barium (Ba) (Im-3m)
functional: DFT-LDA
elastic stiffness constant C33: 13.6 GPa
elastic stiffness constant C44: 12.0 GPa
elastic stiffness constant C66: 12.0 GPa
expt.: C44 = 10 GPa (bcc)

TaNb6C2N5 (P-6m2)
functional: GGA-PBEsol
elastic stiffness constant C33: 813.2 GPa
elastic stiffness constant C44: 182.3 GPa
Poisson's ratio (Hill): 0.246

CaZn2 (Imma)
functional: RPBE
elastic stiffness constant C33: 59.4 GPa
elastic stiffness constant C44: 20.7 GPa
elastic stiffness constant C66: 15.2 GPa

SrMgPF (P4/nmm)
functional: rev-vdW-DF2
elastic stiffness constant C33: 76.08 GPa
elastic stiffness constant C44: 29.96 GPa
Poisson's ratio (Hill): 0.247
isotropic aggregate VP: 5.364 km/s
transverse sound velocity vt of the polycrystalline aggregate: 3.110 km/s
Debye temperature (elastic): 380.5 K

Sc4PtNi2Ga (R-3m)
functional: HSEsol
elastic stiffness constant C33: 193.7 GPa
elastic stiffness constant C44: 44.52 GPa
Poisson's ratio (Hill): 0.322
isotropic aggregate VP: 5.143 km/s
transverse sound velocity vt of the polycrystalline aggregate: 2.635 km/s
Debye temperature (elastic): 344.6 K

rhombohedral LaAlO3 (R-3c)
functional: B3LYP
elastic stiffness constant C33: 382 GPa
elastic stiffness constant C44: 115 GPa
elastic stiffness constant C66: 109 GPa
expt.: C33 = 411 GPa (Brillouin scattering and ultrasound), C44 = 121 GPa (Brillouin scattering and ultrasound), C66 = 93 GPa (Brillouin scattering and ultrasound)

Nb5RuGe2 (P-4m2)
functional: GGA-PBEsol
elastic stiffness constant C33: 413.8 GPa
elastic stiffness constant C44: 90.45 GPa
Poisson's ratio (Hill): 0.283
isotropic aggregate VP: 6.120 km/s
transverse sound velocity vt of the polycrystalline aggregate: 3.368 km/s
Debye temperature (elastic): 443.7 K

BeHg3S4 (I-42m)
functional: rVV10
elastic stiffness constant C33: 75.55 GPa
elastic stiffness constant C44: 25.99 GPa
Poisson's ratio (Hill): 0.352
isotropic aggregate VP: 3.628 km/s
transverse sound velocity vt of the polycrystalline aggregate: 1.731 km/s
Debye temperature (elastic): 203.2 K